compound, space group, case, theory, result, expt.
TlBiS2 (thallium bismuth sulfide), "R-3m, No. 166", calculated at 300 K, r²SCAN+rVV10, phonon thermal conductivity 1.2 W/(m K); isotope-pure lattice thermal conductivity (LTC) 1.2 W/(m K); lattice thermal conductivity κL for 100 nm grains 1.1 W/(m K); lattice thermal diffusivity 0.83 mm²/s; CV per unit volume 1.49 MJ/(m³ K); heat-capacity-weighted anharmonic phonon linewidth as a percentage of frequency 7.3, thermal conductivity = 0.875 W/(m K) (300 K)
Cr2Al4O9, "P-3c1, No. 165", calculated at 300 K, r²SCAN+U, a-axis phonon thermal conductivity κph 28 W/(m K); b-axis lattice thermal conductivity 28 W/(m K); LTC along the c-axis 28 W/(m K), -
Zn4CdS5, "P3m1, No. 156", calculated at 300 K, r²SCAN, phonon thermal conductivity 11 W/(m K); isotope-pure lattice thermal conductivity (LTC) 12 W/(m K); lattice thermal conductivity κL for 100 nm grains 5.0 W/(m K); lattice thermal diffusivity 6.1 mm²/s; CV per unit volume 1.82 MJ/(m³ K); heat-capacity-weighted anharmonic phonon linewidth as a percentage of frequency 1.8, -
TaSrF7, "P21/m, No. 11", calculated at 300 K, r²SCAN, a-axis phonon thermal conductivity κph 1.1 W/(m K); b-axis lattice thermal conductivity 1.1 W/(m K); LTC along the c-axis 1.2 W/(m K), -
Ba2AuP, Fm-3m, at 300 K, r²SCAN+rVV10, phonon thermal conductivity 1.3 W/(m K); isotope-pure lattice thermal conductivity (LTC) 1.3 W/(m K); lattice thermal conductivity κL for 100 nm grains 1.1 W/(m K); lattice thermal diffusivity 0.94 mm²/s; CV per unit volume 1.36 MJ/(m³ K); heat-capacity-weighted anharmonic phonon linewidth as a percentage of frequency 3.5, -
O3-potassium chromite, -, calculated at 600 K, r²SCAN+U, a-axis phonon thermal conductivity κph 12 W/(m K); b-axis lattice thermal conductivity 12 W/(m K); LTC along the c-axis 6.1 W/(m K), -
GaP (gallium phosphide), "P42/mnm, No. 136", calculated at 600 K, r²SCAN, a-axis phonon thermal conductivity κph 20 W/(m K); b-axis lattice thermal conductivity 20 W/(m K); LTC along the c-axis 28 W/(m K), -
CoAs2, P21/c, at 300 K, r²SCAN, phonon thermal conductivity 28 W/(m K); isotope-pure lattice thermal conductivity (LTC) 28 W/(m K); lattice thermal conductivity κL for 100 nm grains 15 W/(m K); lattice thermal diffusivity 11 mm²/s; CV per unit volume 2.45 MJ/(m³ K); heat-capacity-weighted anharmonic phonon linewidth as a percentage of frequency 0.28, "thermal conductivity = 11.7 W/(m K) (polycrystal, 300 K, total thermal conductivity)"
Ca3SeS2, "P-3m1, No. 164", calculated at 300 K, r²SCAN, phonon thermal conductivity 10 W/(m K); isotope-pure lattice thermal conductivity (LTC) 11 W/(m K); lattice thermal conductivity κL for 100 nm grains 7.0 W/(m K); lattice thermal diffusivity 6.4 mm²/s; CV per unit volume 1.61 MJ/(m³ K); heat-capacity-weighted anharmonic phonon linewidth as a percentage of frequency 0.75, -
Mn3SiO4F2, "Pnma, No. 62", calculated at 300 K, r²SCAN+U, a-axis phonon thermal conductivity κph 2.7 W/(m K); b-axis lattice thermal conductivity 3.2 W/(m K); LTC along the c-axis 3.5 W/(m K), -
InGd3O6, "R-3, No. 148", calculated at 300 K, r²SCAN, phonon thermal conductivity 11 W/(m K); isotope-pure lattice thermal conductivity (LTC) 11 W/(m K); lattice thermal conductivity κL for 100 nm grains 5.3 W/(m K); lattice thermal diffusivity 4.7 mm²/s; CV per unit volume 2.28 MJ/(m³ K); heat-capacity-weighted anharmonic phonon linewidth as a percentage of frequency 1.7, -
Ca2GaRhO5, Cmc21, at 300 K, r²SCAN, a-axis phonon thermal conductivity κph 13 W/(m K); b-axis lattice thermal conductivity 3.8 W/(m K); LTC along the c-axis 3.8 W/(m K), -